Computed values

tetragonal LiCoBr4 in I-4
functional: hybrid DFT (HSE06)
V/N: 34.3 A^3/atom

triclinic C20H15ClN2O in P-1
functional: hybrid DFT (HSE06)
theoretical electronic band gap: 2.42 eV

trigonal Ru2Ni in P-3m1
functional: PET-OMat-S (machine-learned potential)
lowest optical phonon frequency at Γ (imaginary shown as negative): 107.8 cm⁻¹

monoclinic hafnium oxide, La hopping between interstitial positions, triply positive
functional: hybrid DFT (HSE06)
remark: In r2SCAN a form with the displaced host atom further from the guest, or the host further rearranged, lies up to 0.1 eV below the lowest compact form; this method missed its lab check
barrier height for migration in the [1 1 0] direction: 2.08 eV

YNi4Al8 in I4/mmm, (110) surface, ending in half a plane of Al over 2 Al and 2 Ni
functional: DFT (r2SCAN)
work function φ: 4.33 eV

Hf2SnC MAX phase in P63/mmc
functional: DFT (r2SCAN)
shear modulus of elasticity: 93.5 GPa
Young's modulus of elasticity: 232 GPa
Poisson ratio (ν): 0.24
calculated density: 11.7 g/cm^3
bulk modulus (K): 147 GPa
universal anisotropy index (5G_V/G_R + K_V/K_R − 6): 0.10
measured: Young's modulus 237 GPa (211 MAX phase), density 11.8 g/cm³, bulk modulus 169 GPa (211 MAX phase, hexagonal, powder, 300 K, high-pressure energy-dispersive XRD in DAC)

orthorhombic GeSi3 in Pmmn, biaxially strained by +3% in the (001) plane
functional: MACE-MPA-0 (machine-learned potential)
E_strained − E_unstrained: 14.24 meV per atom
average of the two in-plane principal stresses (tension taken as positive): 3.557 GPa

monoclinic Li2AgReCl8 in P2/m
functional: r²SCAN+rVV10
magnetic moment: 0.00 μ_B/atom

cubic Ca3AgO in Pm-3m, (211)-oriented surface
functional: DFT (r2SCAN)
surface energy per unit area: 0.74 J m-2

film of orthorhombic CaAg(001) on monoclinic LaTaO4(100)
functional: r²SCAN+rVV10
remark: this method failed a lab check: work of separation
work of separation: 1.26 J m-2

AlPS4 in P-42c
functional: r²SCAN+rVV10
V/N: 24.0 A^3/atom
measured: AlPS4 (P222): volume 23.99 Å³/atom (diffraction)

monoclinic CuSO3 in C2/m
functional: r²SCAN+rVV10
magnetic moment: 0.00 μ_B/atom

Ag2GeTeS2 in Imm2, Ag vacancy
functional: DD-RSH-CAM
charge-state transition level (0/−1) referenced to the VBM: 0.03 eV
charge-state transition level (0/−1) under the CBM: 1.23 eV

rock-salt barium selenide, Se vacancy (VSe), growth conditions giving the lowest defect formation energy
functional: r²SCAN+rVV10 with HSE06 band edges
remark: further charges may be stable
formation energy at the VBM for charge state +2: -3.70 eV
formation energy at the VBM for charge state +1: -2.26 eV
formation energy at the VBM for charge state 0: 0.44 eV

trigonal Ag4CuIn3 in P3m1, (11-20)-oriented surface, thickness t = 4.6 Å
functional: hybrid DFT (HSE06)
theoretical electronic band gap: 0.00 eV

CsTlMo2O8 in P-3m1
functional: DFT (r2SCAN)
V_zz at the Mo nucleus: 1.59 ×10²¹ V/m²
(V_xx − V_yy)/V_zz at the Mo site: 0.00
modulus of the molybdenum nuclear quadrupole coupling e²Qq/h: 0.847 MHz
highest NQR transition frequency for Mo: 0.254 MHz